At the HSE level, H in an interstitial position neighboring O-site F in zincite (ZnO) (remark: F_O–H_i(+2) is lower with its parts further apart; shallow levels aren't counted) shows a highest stable charge of 2 e.
At the r²SCAN level, GaCrTeO6 (space group P42nm) shows a calculated band gap of 1.7 eV.
According to r2SCAN+rVV10 with HSE06 band edges, Y2SiO5(001) covered by Re(0001) has an electron barrier of 2.80 eV.
At the HSE03 level, Cr3MnSn2 (space group P4mm) shows a lowest optical phonon at the zone centre (negative if imaginary) of 89.17 cm⁻¹.
At the r²SCAN level, SrMgPt (space group Pnma) shows a width of hyperbolic range of 0.00 eV and a mean interband ε2 from 800 to 2500 nm of 30.
At the r²SCAN level, Hf9Pd4Pt (space group P4/mmm) shows a volume of 19 Å³/atom.
At the SCAN level, Pt2CuAl (space group Cmmm) shows a calculated band gap of 0.0 eV.
At the HSE06 + spin-orbit coupling level, Ga4SnSb2Se (space group I-42m) shows a undoped carriers of each sign (300 K) of 1.8e+13 per cm³, a undoped carriers of each sign (600 K) of 3.1e+16 per cm³ and a undoped carriers of each sign (900 K) of 5.7e+17 per cm³.
At the GGA-PBEsol level, Zr2PdAl3 (space group R-3m) (-1.5% uniaxial deformation along [1-100]) shows a lowest optical phonon at the zone centre (negative if imaginary) of 117.9 cm⁻¹.
According to HSE, double perovskite La2CoFeO6(10-14) (space group R-3) (terminated by 2 O, with La2CoFeO2 beneath, from the bulk band edges) has a surface ionization energy of 6.7 eV.
According to r²SCAN, Ba2RuRhGe2 (space group P-4m2) (remark: doubtful: it relaxed to a cell whose proportions differ from the given one's by over 8%) has a density of states within about 0.2 eV of the Fermi level of 0.820 states/eV per atom, a shear modulus (Hill average) of 15.44 GPa, a Young's modulus (Hill average) of 37.21 GPa, an elastic constant C11 of 102.2 GPa, an elastic constant C12 of 28.24 GPa and an elastic constant C13 of 8.42 GPa.
At the r²SCAN level, AgAu12Zn3 (space group P4/mmm) shows a unscreened plasma energy of free electrons of 7.31 eV, a least unscreened plasma energy over polarisations of 6.92 eV, a plasmonic quality −ε1/ε2 at 633 nm of 3.0, a sunlight absorbed by an opaque piece of 21 %, a daylight through a 10 nm film of 53 % and a width of hyperbolic range of 0.00 eV.
According to r2SCAN+U, MgFeAlCr3O8 (space group P1) has a field gradient Vzz (Mg) of 0.33 ×10²¹ V/m², a field gradient's asymmetry (Mg) of 0.70, a quadrupole coupling size (Mg) of 1.61 MHz, a highest NQR line (Mg) of 0.448 MHz, a field gradient Vzz (Fe) of 19.6 ×10²¹ V/m² and a field gradient's asymmetry (Fe) of 0.09.
According to GGA-PBEsol, ordered In0.5Al0.5P (space group P-4m2) ((001) in-plane biaxial strain of +3%) has a calculated smallest direct gap of 1.574 eV. Experimentally, In0.5Al0.5P (alloy, F-43m) has a smallest direct gap of 2.69 eV (film, 5 K).
At the SevenNet-0 (machine-learned potential) level, RbCdSbF6 (space group P312) shows a lowest optical phonon at the zone centre (negative if imaginary) of -79.10 cm⁻¹.
At the HSE level, Sr3Mn2GaO9 (space group P-3m1) shows a calculated gap of one spin of 1.99 eV.
At the r2SCAN+U level, CuZnRuO4 (space group Imma) shows an other spins edge below the valence band top of 0.25 eV and an other spins edge above the conduction band bottom of 0.67 eV.
At the r2SCAN+rVV10 level, Nb3MoTe8 (space group Pm) shows a mean Bader charge (Nb) of 1.20 e, a mean Bader charge (Mo) of 0.68 e and a mean Bader charge (Te) of -0.53 e.
At the r2SCAN+rVV10 level, Rb2LaPmSe4 (space group P2/m) shows an electrons per atom (filled shells, Rb 4p) of 6.0, a band centre from the valence band top (filled shells, Rb 4p) of -10.19 eV, an electrons per atom (filled shells, La 5d) of 1.7, an electrons per atom (filled shells, La 4f) of 0.2, a band centre from the valence band top (filled shells, La 4f) of -0.69 eV and an electrons per atom (filled shells, Pm 5d) of 1.8.
According to r2SCAN+D3(BJ)-ATM, rhombohedral KNbO3 (space group R3m) (+1.5% shear strain between [11-20] and [1-100]) has a lowest optical phonon at the zone centre (negative if imaginary) of 182.1 cm⁻¹, a mean electronic relative permittivity of 4.935 and a long-wavelength refractive index (mean over directions) of 2.221. Experiment gives unstrained KNbO3 (Amm2) an electronic permittivity of 4.69 and a refractive index of 2.33 (at 633 nm).
According to HSE, W3MoSe2Te6 (space group P3m1) has a calculated band gap of 0.7 eV.
According to r²SCAN, PbAlPuO6 (space group P-31c) has a distance to the next valence band of its spin of 0.07 eV.
At the r²SCAN level, a small electron polaron in BaAgSeF (space group P4/nmm) (remark: no self-trapped carrier was found) shows a trapping energy of 0.00 eV.
According to r²SCAN, AgIrAsO6 (space group P-31c) has a bulk over shear modulus of 2.91, a longitudinal sound speed of 4.41 km/s, a transverse sound speed of 2.14 km/s, a mean sound speed of 2.40 km/s, a Debye temperature of 315 K and a minimum lattice thermal conductivity of 0.93 W/(m K).
At the r²SCAN level, MnNi14Al (space group P4/mmm) shows a resistivity times mean free path along worst axis of 10.0 ×10⁻¹⁶ Ω m² and a spin polarisation of current of 68 %.
According to r²SCAN, Mn2Ru3Al (space group Cmmm) (remark: metallic, and in good metals electrons carry most of the heat) has a bulk over shear modulus of 1.79, a longitudinal sound speed of 6.36 km/s, a transverse sound speed of 3.60 km/s, a mean sound speed of 4.00 km/s, a Debye temperature of 502 K and a minimum lattice thermal conductivity of 1.3 W/(m K).
According to r2SCAN+rVV10, LiTlPbCl6 (space group P-31c) has an energy above hull of 20 meV/atom, a cohesive energy of 3.02 eV/atom, a density of 4.48 g/cm³ and a formation energy with spin-orbit coupling of -1.311 eV/atom.
According to r2SCAN+rVV10, C24H16N2 (space group Cm) has an electrons per atom (filled shells, C 2p) of 2.8, a band centre from the valence band top (filled shells, C 2p) of -4.74 eV, an electrons per atom (filled shells, H 1s) of 0.7, a band centre from the valence band top (filled shells, H 1s) of -5.77 eV, an electrons per atom (filled shells, N 2p) of 3.6 and a band centre from the valence band top (filled shells, N 2p) of -3.28 eV.
According to r2SCAN + spin-orbit coupling, conduction electrons in hexagonal Cu3P (remark: The undoped crystal's own electrons and holes change the coefficient by 10 μV/K or more up to 10²⁰ per cm³ at 300 K, up to 10²¹ at 600 K and up to 10²¹ at 900 K, and the second set's often at heavier doping and lower temperature too. Those values, of which some even have their sign reversed, hang on the overlap, and on giving electrons and holes the same relaxation time. r2SCAN can close a real gap) has a Seebeck coefficient at 600 K (doping 1e+18 per cm³) of 41 μV/K, a Seebeck coefficient at 600 K (doping 1e+19 per cm³) of 41 μV/K, a Seebeck coefficient at 600 K (doping 1e+20 per cm³) of 36 μV/K and a Seebeck coefficient at 600 K (doping 1e+21 per cm³) of -45 μV/K.
According to HSE, MgAg2Cu (space group I4/mmm) (+1.2% biaxial strain in the (110) plane) has a lowest optical phonon at the zone centre (negative if imaginary) of 81.84 cm⁻¹.
At the a hybrid's calculation of manganese's light (HSE06 ΔSCF on r2SCAN+U's structure, scaled to measurement) level, Mg4CdS5 (space group I-4m2) shows an energy of Mn²⁺'s emission of 2.221 eV.
At the HSE level, BaMgF4 (space group Cmc21) shows an isotropic shear modulus of 31.4 GPa, an isotropic Young's modulus of 80.4 GPa, an isotropic Poisson's ratio of 0.280, an elastic constant C11 of 134 GPa, an elastic constant C12 of 35.2 GPa and an elastic constant C13 of 66.3 GPa. Experiment gives it a shear modulus of 33.18 GPa (orthorhombic, 293 K, Hill average of measured single-crystal constants, ultrasonic pulse) and a Poisson's ratio of 0.269 (orthorhombic, 293 K, Hill average of single-crystal constants, ultrasonic pulse).